Task: estimate the DFT (PBEsol) result for K2O5Si2 [Cc].
Answer: calculated band gap 4.4 eV

Q: What does DFT-LDA give for Sc2CuIn [P4/mmm] (at 1 GPa)?
A: The volume is 18 Å³/atom.

Q: What does r²SCAN+U give for FeMgO4Si olivine (300 K)?
A: The lattice thermal conductivity (a) is 4.0 W/(m K), the lattice thermal conductivity (b) is 8.6 W/(m K) and the lattice thermal conductivity (c) is 8.3 W/(m K).

Task: estimate the r²SCAN with HSE06 band edges result for interstitial H in CsTaB2O6 [Pmn21] (in the growth that favours it most).
Answer: formation energy with Fermi level in mid gap -0.06 eV

Q: What does DFT (PBEsol) give for GeMgS3Sn [P3m1]?
A: The bulk modulus is 70 GPa.

Q: What does r²SCAN+rVV10 give for GaScSe5Sr2 [Cmc21] (300 K)?
A: The cubic forces at classical thermal displacements percent of harmonic is 20, the four phonon percent of heat carrying phonons scattering is 8 and the tunnelling percent of conductivity is 9.

Q: What does DFT (r2SCAN) give for half-Heusler BiCuMg?
A: The highest phonon frequency is 243 cm-1, the mean phonon frequency is 135 cm-1, the Debye temperature of the mean phonon frequency is 258 K, the widest phonon gap is 41 cm-1, the zero point energy is 25.1 meV/atom and the isochoric specific heat at 298 K is 0.242 J/(g K).

Task: estimate the r²SCAN+U result for Y4NiMn3O12 [P-1].
Answer: gap slope with pressure -17.9 meV/GPa, calculated gap slope with log volume 3.30 eV, calculated least direct gap slope with log volume 2.47 eV, log moment slope with log volume 0.19 and hydrostatic bulk modulus 184 GPa

In experiments on Sc (P63/mmc), the C33 is 107 GPa (295 K, measured values compiled by Hearmon), the C44 is 27.5 GPa (single crystal, 300 K) and the C66 is 26.8 GPa (hcp, single crystal, 298 K).
Q: What does PBE0 give for α-Sc?
A: The elastic constant C33 is 143 GPa, the elastic constant C44 is 41.8 GPa and the elastic constant C66 is 38.0 GPa.

Q: What does DFT (r2SCAN) give for CdMgTe4Zn2 [Pm]?
A: The density is 5.129 g/cm³, the mean distance to the nearest neighbour is 2.692 Å, the lattice constant a is 7.701 Å, the lattice constant b is 4.456 Å, the lattice constant c is 7.772 Å and the β of the conventional cell is 109.2 °.

Q: What does DFT (r2SCAN) give for Ba2SrSi6 [P6/mmm]?
A: The absorption of a small sphere in water (400 to 700 nm) is 23 μm²/μm³ and the absorption of a small sphere in water (700 to 1350 nm) is 7.3 μm²/μm³.

Q: What does DFT (r2SCAN) give for BaCoLa2S5 [I4/mcm]?
A: The gap slope with pressure is -35.6 meV/GPa, the calculated gap slope with log volume is 2.23 eV, the calculated least direct gap slope with log volume is 1.68 eV, the log moment slope with log volume is 0.14 and the hydrostatic bulk modulus is 62.7 GPa.

Task: estimate the BEEF-vdW result for the (100) face of AgMoZr6 [C2/m] (4.7 Å thick layer).
Answer: work function 4.0 eV

Q: What does DFT (r2SCAN) give for AgAu6Zn3 [P21/m]?
A: The volume is 16 Å³/atom.

Q: What does DFT (PBEsol) give for CaO4Zn3 [Pm-3m] (remark: doubtful: the cell and its end members may not have kept one structure)?
A: The energy of mixing from CaO and ZnO in the Fm-3m structure is 81.08 meV/atom.

Q: What does DFT (r2SCAN) give for BaO9Si4 [P-6c2]?
A: The static permittivity is 8.

Task: estimate the r²SCAN+rVV10 result for cubic Cl3CsSn.
Answer: bulk modulus 27 GPa

Task: estimate the DFT (r2SCAN) result for Cr5Ga2Ti [P-4m2].
Answer: density of states within about 0.2 eV of the Fermi level 0.684 states/eV per atom

Q: What does DFT (r2SCAN) give for Ca2MgN [R-3m]?
A: The phonon-limited resistivity at 300 K along the best direction in r2SCAN, with any correction for spin-orbit coupling is 13.09 μΩ cm and the product of density and phonon-limited resistivity at 300 K is 40.1 μΩ cm g/cm³.

Task: estimate the hybrid DFT (HSE06) result for Hf on La's site next to Y on La's site in hexagonal La2O3 [P-3m1].
Answer: transition level above valence band (+1/0) 4.84 eV and transition level above valence band (0/-1) 4.88 eV

As measured, Fe2SiO4 (spinel, Fd-3m) has a bulk modulus of 197 GPa (static compression XRD).
Q: What does r²SCAN+U give for Fe2SiO4 [R-3]?
A: The bulk modulus is 200 GPa.

Q: What does r²SCAN+rVV10 give for GeNi5Se2 [I4/mmm]?
A: The permittivity at 633 nm (ε1) is -5.9 and the permittivity at 633 nm (ε2) is 25.

Q: What does revTPSS give for Br2Ti [P-3m1] (remark: it relaxed far from the starting structure; in its own antiferromagnetic order)?
A: The net moment is 0.0 μB/atom.

Q: What does DFT (r2SCAN) give for high-temperature clinoenstatite (MgO3Si) [C2/c] (300 K)?
A: The frequency below which heat is carried in 100 nm grains (50%) is 126 cm-1 and the frequency below which heat is carried in 100 nm grains (90%) is 374 cm-1.